First-principles data

1. RhGaMgO<sub>4</sub> (space group P4<sub>1</sub>22, No. 91), T/K = 600: r2SCAN median phonon MFP for thermal transport 85 nm, κ-weighted median phonon speed 3.9 km/s, median τ of heat-carrying phonons 18 ps
2. Au<sub>5</sub>Ag<sub>2</sub>Ba<sub>4</sub> (space group P2/m, No. 10): r2SCAN mean atoms-in-molecules (AIM) charge on Ba 1.34 e, mean atoms-in-molecules (AIM) charge on Ag -0.45 e, mean atoms-in-molecules (AIM) charge on Au -0.89 e
3. MoMnLaCaO<sub>6</sub> (space group Pc, No. 7): r2SCAN+U single-crystal elastic constant C46 0.5 GPa
4. In<sub>3</sub>Nb<sub>4</sub>Hf<sub>2</sub>C<sub>3</sub> (space group C2/c, No. 15): r2SCAN mean atoms-in-molecules (AIM) charge on Hf 1.61 e, mean atoms-in-molecules (AIM) charge on Nb 1.19 e, mean atoms-in-molecules (AIM) charge on In -0.66 e, mean atoms-in-molecules (AIM) charge on C -2.00 e
5. TiO<sub>2</sub>(B) (space group C2/m, No. 12), ε_[100] = +1%, uniaxial: r2SCAN a-axis lattice constant 12.34 angstrom, lattice constant b 3.730 angstrom, length of lattice vector c 6.552 angstrom, volumetric mass density 3.685 g/cm³, average nearest-neighbor distance ⟨d<sub>NN</sub>⟩ 1.856 angstrom, smallest first-neighbour distance of oxygen 1.770 angstrom; vs measured: TiO2 (C2/m): a = 12.197, b = 3.754, c = 6.535 Å (on the paper's own axes); unstrained TiO2 (TiO2(B), monoclinic, C2/m): density 3.73 g/cm³
6. Ne (space group Im-3m, No. 229): HSE06+D3 calculated bandgap energy 14.62 eV; vs measured: Ne (solid, Fm-3m): band gap 21.42 eV (Wannier exciton series limit, exciton absorption spectra)
7. CuZn(110) on ZnO(11−20) (wurtzite structure): r2SCAN+rVV10 with HSE06 band edges Schottky barrier height for electrons 0.30 eV
8. Pu<sub>3</sub>CsF<sub>9</sub> (space group P-6m2, No. 187): r2SCAN+U magnetization M 0.00 μB/atom
9. Ca<sub>10</sub>P<sub>6</sub>O<sub>24</sub>S (space group P-3, No. 147), T/K = 300: r2SCAN phonon frequency at which cumulative κ<sub>lat</sub> reaches 50% of the total 77 cm-1, phonon frequency at which cumulative κ<sub>lat</sub> reaches 90% of the total 237 cm-1
10. VSnYS<sub>5</sub> (space group P2<sub>1</sub>/m, No. 11): r2SCAN+rVV10 cell volume per atom 20.6 A^3/atom
11. C10H24AlNO (space group P-1): HSE06 calculated bandgap energy 5.50 eV
12. BaCaTc$_{2}$O$_{8}$ (space group P-3m1): r2SCAN formation energy -2.18 eV/atom
13. N-terminated Ta<sub>2</sub>N(11−21) covered by Ni(111): r2SCAN+rVV10 equilibrium interfacial distance d<sub>0</sub> 1.28 angstrom
14. NpCu<sub>2</sub>Tl<sub>2</sub>S<sub>4</sub> (space group C2/m, No. 12): r2SCAN mean atoms-in-molecules (AIM) basin volume for Tl 29.7 Å3, mean atoms-in-molecules (AIM) basin volume for Cu 12.6 Å3, mean atoms-in-molecules (AIM) basin volume for Np 18.8 Å3, mean atoms-in-molecules (AIM) basin volume for S 25.2 Å3
15. TaAlBa<sub>2</sub>O<sub>6</sub> (space group P4/mmm, No. 123): HISS (remark: doubtful) electron effective mass 0.44 m₀
16. WCaAs<sub>3</sub> (space group C2/m, No. 12): r2SCAN average nearest-neighbor distance at the 13-coordinate Ca site 3.341 angstrom